## α-BaZrF<sub>6</sub>
r²SCAN results
vibrational entropy (50 K): 22.4 J/(mol K)
vibrational entropy (100 K): 64.8 J/(mol K)
vibrational entropy (200 K): 146.4 J/(mol K)
vibrational entropy (298 K): 209.6 J/(mol K)
vibrational entropy (600 K): 337.6 J/(mol K)
vibrational entropy (1000 K): 436.8 J/(mol K)

## TiN
r²SCAN results
energy above hull: 0.0 meV/atom
cohesive energy: 6.68 eV/atom
states at Fermi level: 0.41 per eV per atom
unenhanced Sommerfeld coefficient: 1.92 mJ/(mol K²)
density: 5.42 g/cm³
observed: cohesive energy = 6.7 eV per atom (rock-salt), Sommerfeld coefficient = 2.5 mJ/(mol K²) (low-temperature specific heat), density = 5.43 g/cm³ (face-centred cubic)

## TiRhIr4 (Cmmm)
r²SCAN results
energy above hull: 57 meV/atom
cohesive energy: 6.91 eV/atom
states at Fermi level: 0.87 per eV per atom
unenhanced Sommerfeld coefficient: 12.24 mJ/(mol K²)
density: 17.9 g/cm³
formation energy with spin-orbit coupling: -0.477 eV/atom

## Y<sub>2</sub>Pd<sub>4</sub>P<sub>3</sub> (I-4m2)
r²SCAN results
energy above hull: 12 meV/atom
cohesive energy: 4.98 eV/atom
states at Fermi level: 0.20 per eV per atom
unenhanced Sommerfeld coefficient: 4.32 mJ/(mol K²)
density: 7.30 g/cm³

## ScCoRuP<sub>2</sub> (I-4m2)
r²SCAN results
energy above hull: 62 meV/atom
cohesive energy: 5.33 eV/atom
states at Fermi level: 0.41 per eV per atom
unenhanced Sommerfeld coefficient: 4.80 mJ/(mol K²)
density: 6.52 g/cm³

## Zr6Cu5Zn (Immm)
r²SCAN results
energy above hull: 49 meV/atom
cohesive energy: 4.73 eV/atom
states at Fermi level: 0.53 per eV per atom
unenhanced Sommerfeld coefficient: 14.9 mJ/(mol K²)
density: 7.33 g/cm³

## Zr<sub>3</sub>Co<sub>6</sub>P<sub>5</sub> (Pmmn)
r²SCAN results
energy above hull: 41 meV/atom
cohesive energy: 5.40 eV/atom
states at Fermi level: 0.47 per eV per atom
unenhanced Sommerfeld coefficient: 15.5 mJ/(mol K²)
density: 7.19 g/cm³

## Ti<sub>3</sub>MoPt (Cmcm)
r²SCAN results
energy above hull: 19 meV/atom
cohesive energy: 5.64 eV/atom
states at Fermi level: 0.62 per eV per atom
unenhanced Sommerfeld coefficient: 7.25 mJ/(mol K²)
density: 9.26 g/cm³
formation energy with spin-orbit coupling: -0.569 eV/atom

## FeCr2S4 (C2/m), (001) surface, 5.1 Å film
PBEsol+DMFT results
electronic heat capacity coefficient γ: 11.480 mJ/(mol K²)

## AlN (Pbam)
a learned potential, harmonic, at constant volume, without any electrons' part, on a structure that the potential relaxed and DFT didn't results
harmonic heat capacity at 298 K by a learned potential: 29.6 J/(mol K)
observed: AlN (P63mc): heat capacity = 30.4 J/(mol K)

## Pd2AgZn9 (P4/mmm)
r²SCAN results
energy above hull: 33 meV/atom
cohesive energy: 2.26 eV/atom
states at Fermi level: 0.28 per eV per atom
unenhanced Sommerfeld coefficient: 8.0 mJ/(mol K²)
density: 8.88 g/cm³

## C6H16Br4Cu2N2 (P21/c)
r2SCAN+rVV10 results
vibrational entropy (50 K): 81 J/(mol K)
vibrational entropy (100 K): 186 J/(mol K)
vibrational entropy (200 K): 342 J/(mol K)
vibrational entropy (298 K): 453 J/(mol K)
vibrational entropy (600 K): 720 J/(mol K)
vibrational entropy (1000 K): 981 J/(mol K)

## Zr3VFe4 (P4/mmm)
r²SCAN results
energy above hull: 142 meV/atom
cohesive energy: 5.06 eV/atom
states at Fermi level: 0.71 per eV per atom
unenhanced Sommerfeld coefficient: 13.36 mJ/(mol K²)
density: 7.21 g/cm³

## ZrW2O8 (Pmn21)
r²SCAN results
vibrational entropy (50 K): 32 J/(mol K)
vibrational entropy (100 K): 85 J/(mol K)
vibrational entropy (200 K): 180 J/(mol K)
vibrational entropy (298 K): 255 J/(mol K)
vibrational entropy (600 K): 415 J/(mol K)
vibrational entropy (1000 K): 546 J/(mol K)
observed: ZrW2O8 (P213): standard entropy = 257.9 J/(mol K) (298.15 K, integration of measured heat capacity)

## MnTiO<sub>4</sub> (Cmmm)
r2SCAN+U, quasi-harmonic to first order, at constant pressure, with the electrons' part, if any results
heat capacity at constant pressure at 300 K by r2SCAN+U: 108.6 J/(mol K)

## Ta<sub>7</sub>NbN<sub>6</sub> (C2/m)
PBEsol+DMFT results
electronic heat capacity coefficient γ: 10.30 mJ/(mol K²)

## GdPdBi (F-43m)
r2SCAN+rVV10 results
isochoric heat capacity (50 K): 37.5 J/(mol K)
isochoric heat capacity (100 K): 61.5 J/(mol K)
isochoric heat capacity (200 K): 71.1 J/(mol K)
isochoric heat capacity (298 K): 73.2 J/(mol K)
isochoric heat capacity (600 K): 74.4 J/(mol K)
isochoric heat capacity (1000 K): 74.7 J/(mol K)

## Ba<sub>2</sub>CuCoN<sub>2</sub> (P2<sub>1</sub>/c)
PET-OMat, harmonic, at constant volume, on a structure that the potential relaxed and DFT didn't results
harmonic heat capacity at 298 K by a learned potential: 129.6 J/(mol K)

## ScTiZn<sub>4</sub>Al<sub>2</sub> (P4/mmm)
PBEsol+DMFT results
electronic heat capacity coefficient γ: 18.264 mJ/(mol K²)

## YMg4Cu2 (P42/mnm)
r²SCAN results
energy above hull: 41 meV/atom
cohesive energy: 2.78 eV/atom
states at Fermi level: 0.55 per eV per atom
unenhanced Sommerfeld coefficient: 9.10 mJ/(mol K²)
density: 3.67 g/cm³

## Zr<sub>4</sub>Ir<sub>2</sub>Co (R-3m), biaxially strained by +2% in the (0001) plane, cell otherwise fixed
PBEsol+DMFT results
electronic heat capacity coefficient γ: 27.202 mJ/(mol K²)

## Ba<sub>2</sub>ThS<sub>6</sub> (P4<sub>2</sub>/nmc)
r2SCAN+rVV10 results
isochoric heat capacity (50 K): 76.5 J/(mol K)
isochoric heat capacity (100 K): 144.9 J/(mol K)
isochoric heat capacity (200 K): 192.6 J/(mol K)
isochoric heat capacity (298 K): 207.9 J/(mol K)
isochoric heat capacity (600 K): 219.6 J/(mol K)
isochoric heat capacity (1000 K): 223.2 J/(mol K)

## WRuCoNi (Pmmm)
PBEsol+DMFT results
electronic heat capacity coefficient γ: 18.032 mJ/(mol K²)

## Ti<sub>2</sub>GeO<sub>5</sub> (Imma)
PET-MAD, harmonic, at constant volume, on a structure that the potential relaxed and DFT didn't results
harmonic heat capacity at 298 K by a learned potential: 151.2 J/(mol K)